- Sr₃WN₄ (P-42₁c, no. 114): r2SCAN with independent particles and HSE06's gap, where absorption reaches 1 per μm (remark: by direct transitions alone, 0.18 eV above the indirect gap) photon energy at which absorption reaches 1 per μm 3.39 eV
- Zr₂Br₅Cl₃ (P1, no. 1), +2.4% equibiaxial strain in (010): PBE+D2 (remark: doubtful) electron effective mass 3.05 electron masses
- LiGaF₃ (P-31m, no. 162), temperature: 300: r²SCAN lattice thermal conductivity in its best direction at 300 K by the Boltzmann equation in r2SCAN 4.06 W/(m K), lattice thermal conductivity in its worst direction at 300 K by the Boltzmann equation in r2SCAN 3.99 W/(m K), ratio of the best direction's lattice thermal conductivity to the worst's at 300 K by the Boltzmann equation in r2SCAN 1.02, mean lattice thermal conductivity with one isotope of each element at 300 K by the Boltzmann equation in r2SCAN 4.02 W/(m K), mean width of the phonons, as a share of their frequency, at 300 K by the Boltzmann equation in r2SCAN 5.1 %, share of the lattice thermal conductivity that is tunnelling between modes at 300 K by the Boltzmann equation in r2SCAN 7 %
- PdTe₅ (P2/m, no. 10): r²SCAN volume 30 Å³ per atom
- ZrGe (Pnma): GGA-PBEsol phonon-limited resistivity at 300 K 24 μΩ cm; vs experiment: resistivity 61.8 μΩ cm (298 K)
- CdAs₂O₆ (P-31m, no. 162): r²SCAN volume 11 Å³ per atom; vs experiment: volume 10.91 Å³/atom (293 K, diffraction)
- Ti₂Se₂S (Immm, no. 71), wavelength: 633, thickness: 200: GGA-PBEsol least plasma energy over polarisations 3.22 eV, reflectance at 633 nm 38 %, plasmonic quality −ε1/ε2 at 633 nm 0.00, lightness L* 71, redness a* -4, yellowness b* -3
- Y₂C (R-3m, no. 166), -3% equibiaxial strain in (0001): GGA-PBEsol volume 21 Å³ per atom; vs experiment: unstrained Y2C (R-3m): volume 22.71 Å³/atom (diffraction)